Simulation summary

| compound | space group | system | theory | remark | result | measured |
|---|---|---|---|---|---|---|
| BaAgBiSe3 | P21/m | conduction-band electrons | HSE06+SOC | - | (S²σ/τ)_max at T = 300 K 6.0 ×10¹⁰ W/(m K² s); (S²σ/τ)_max at T = 600 K 12 ×10¹⁰ W/(m K² s); (S²σ/τ)_max at T = 900 K 16 ×10¹⁰ W/(m K² s) | - |
| (NH4)6K3Mg7Ru2F27 | P-3 | - | HSE06 | - | atomic volume 8.8 Å^3/atom | - |
| Ti6Ga2As | P-62m | - | r²SCAN | - | modulus of elasticity in shear 77.3 GPa; E-modulus 195 GPa; Poisson's ratio 0.26; theoretical density 5.67 g/cc; bulk modulus B 135 GPa; universal elastic anisotropy index 0.20 | - |
| Lu2InSe | R-3m | - | r²SCAN+SOC | - | calculated band gap E_g 0.00 eV | - |
| Sc5Ga2Al | I4/mcm | - | r²SCAN | - | C11 142 GPa; C12 37.0 GPa; C13 55.6 GPa; C33 89.8 GPa; C44 60.6 GPa; C66 54.9 GPa | - |
| KPbSnBr5 | C2/c | - | r²SCAN+rVV10 | - | principal EFG component V_zz at the Sn site -6.91 ×10²¹ V/m²; quadrupole asymmetry parameter for tin 0.69 | - |
| Na5TlO4 | Pbca | - | HSE06 | - | calculated smallest direct gap 2.55 eV; calculated band gap in the presence of spin-orbit coupling 2.55 eV; calculated lowest direct energy gap with spin–orbit effects 2.55 eV | - |
| Ru2Al3 | I4/mmm | vanadium incorporated on the Ru sublattice, 1 out of 10 | LDA | - | density of states N(E) averaged over approximately E_F ± 0.4 eV 0.360 states/eV per atom; DOS spin polarization near E_F 5.16 %; total spin magnetic moment of the cell 0.927 Bohr magnetons; largest local magnetic moment (spin contribution) 0.742 Bohr magnetons | - |
| Cd2SiO4 | I4/mmm | - | HSE06 | - | lowest zone-center optical phonon frequency (negative if imaginary) 97.98 1/cm | - |
| orthorhombic Ag2SO4 | - | N incorporated on the O sublattice (N_O), growth conditions giving the lowest defect formation energy | r²SCAN with HSE06 band edges | - | defect formation energy at the valence band maximum (q = 0) 3.57 eV; defect formation energy at the valence band maximum (q = -1) 5.03 eV | - |
| Ba3P6O6N8 | P-3 | N self-interstitial (N_i) | r²SCAN with HSE06 band edges | further charges may be stable | E_ZPL (electron capture, initial charge -2) 3.80 eV; E_rel (e⁻ capture at q = -2) 0.95 eV; mean phonon energy ħω for electron capture at q = -2 89 meV; lower bound on the HR factor for electron capture at charge -2 10.7; classical barrier for nonradiative electron capture in the -2 charge state 2.12 eV; PL band maximum ħω_max for radiative capture of a CBM electron in charge state -2 2.84 eV | - |
| LiTlS | P4/nmm | Li on Tl's site, in the growth that favours it most | r²SCAN+rVV10 with HSE06 band edges | - | defect formation energy at the valence band maximum (q = +2) 0.73 eV; defect formation energy at the valence band maximum (q = 0) 0.72 eV | - |
| Cs3Au3Bi2 | R-3m | - | r²SCAN+rVV10 shifted to the HSE06 gap | - | static index of refraction (electronic only) 3.01; ε_∞ 9.04; index of refraction n for 589 nm light 4.22; long-wavelength Δn 0.149; birefringence at a wavelength of 589 nm 0.222; photon energy at which the direct absorption coefficient reaches 1 μm⁻¹ 1.78 eV | - |
| CsCl-type FeAl | - | r2SCAN-optimized structure | RPA | - | heat of formation -0.26 eV atom⁻¹ | formation enthalpy = -50 kJ/mol (thermochemical measurement) |
| ScIn2AlN4 | Amm2 | Cd substituting for Sc, 1 in 4 | MS-B86bl | - | total spin magnetic moment of the cell 1 Bohr magnetons; largest local magnetic moment (spin contribution) 0.212 Bohr magnetons | - |
| anti-Th3P4-type Tb4Bi3(100) | - | terminated by a half-occupied layer of Bi, with 2 Tb beneath | r²SCAN+rVV10 | - | surface energy averaged over both terminations 1.02 J/m2; mean tensile surface stress averaged over in-plane directions 0.7 N/m | - |
| LiNiPaSe3 | P21/m | - | r²SCAN | - | electron band mass 17.00 mₑ | - |
| Y3PdO | Cmcm | - | r²SCAN | - | modulus of elasticity in shear 33.9 GPa; E-modulus 90.4 GPa; Poisson's ratio 0.33; theoretical density 6.22 g/cc; bulk modulus B 89.5 GPa; universal elastic anisotropy index 1.0 | - |
| HgBi2 | P-3m1 | gap: HSE06, wavelength: 365, period: 100, width: 30, height: 150 | PBEsol, with independent particles | - | refractive index n of the film at 365 nm 0.40; extinction coefficient k of the film at 365 nm 3.25 | - |
| ordered Cd0.6Hg0.4Se | Cm | neutral Se self-interstitial (Se_i), 30-site supercell | HSE06 | - | calculated largest energy gap near the Fermi level 0.550 eV; calculated gap between the highest occupied and lowest unoccupied levels 0.550 eV | - |
| NdCrB4 | Pbam | - | r²SCAN | - | average Bader charge of Nd 1.60 e; average Bader charge of Cr 0.91 e; average Bader charge of B -0.63 e | - |
| BaGaAlTe4 | P4/nbm | K incorporated on the Ba sublattice (K_Ba) | HSE06 | - | (−/0) level relative to the valence band maximum 0.07 eV; (−/0) level's depth below the conduction band minimum 1.59 eV | - |
| ScAl3C3 | P63/mmc | conduction-band electrons | HSE06+SOC | - | Seebeck coefficient S at T = 900 K and doping concentration 1e+18 cm⁻³ -342 μV/K; Seebeck coefficient S at T = 900 K and doping concentration 1e+19 cm⁻³ -441 μV/K; Seebeck coefficient S at T = 900 K and doping concentration 1e+20 cm⁻³ -256 μV/K; Seebeck coefficient S at T = 900 K and doping concentration 1e+21 cm⁻³ -97 μV/K | - |
| La2PN4 | Pnma | - | r²SCAN | - | atomic volume 14.1 Å^3/atom | - |